Crystal & Space group & System & Method & Theoretical VBM–CBM gap [eV] & lab value \\
\hline
ordered AlSb₀.₅As₀.₅ & Pmc2₁ & - & DFT (PBE) & 0.85 & - \\
Ba₂TeCl₂ & P-3m1 & - & hybrid DFT (HSE06) & 3.73 & - \\
HfZn₃ & Pm-3m & - & r2SCAN+rVV10 & 0.00 & - \\
ZnV₂O₆ & C2 & at 20 GPa & HSE06+D3(BJ) & 3.37 & ZnV2O6 (C2): optical gap = 2.09 eV (from a Tauc plot for an indirect gap, at an unstated temperature, by diffuse reflectance, on a powder) \\
PtAg₃ & Pm-3m & - & rev-vdW-DF2 & 0.00 & - \\
KNa₂CuO₂ & I4/mmm & - & hybrid DFT (HSE06) & 3.33 & - \\
Mg₃Al₃N₅ & R3m & - & hybrid DFT (HSE06) & 3.39 & - \\
LiBO₂ & I-42d & - & DD-r2SCANH & 11.43 & LiBO2 (P21/c): optical gap = 7.56 eV (vacuum-UV transmission cutoff) \\
PtGeO₂ & R-3m & - & DFT (PBEsol) & 0.00 & - \\
ordered Ba₀.₇₅Sr₀.₂₅F₂ & Pm-3m & - & PBE0@PBE & 9.40 & - \\
WC-type NbN & - & - & rSCAN & 0.00 & NbN (Fm-3m): band gap = 0 eV (a metal, no gap) \\
Cs₂TlPCl₆ & Fm-3m & - & hybrid DFT (HSE06) & 1.66 & - \\
GaAlTe2 & Cm & - & hybrid DFT (HSE06) & 2.04 & - \\
Ga₂AlAs₃ & I-4m2 & +2.25% uniaxial strain along [100] & DFT (PBE) & 0.68 & - \\
rock-salt PbSe & Fm-3m & - & hybrid DFT (HSE06) & 0.80 & band gap = 0.27 eV (powder, diffuse reflectance) \\
K4HgP2 & R-3m & - & DD-r2SCANH with spin-orbit coupling & 2.36 & - \\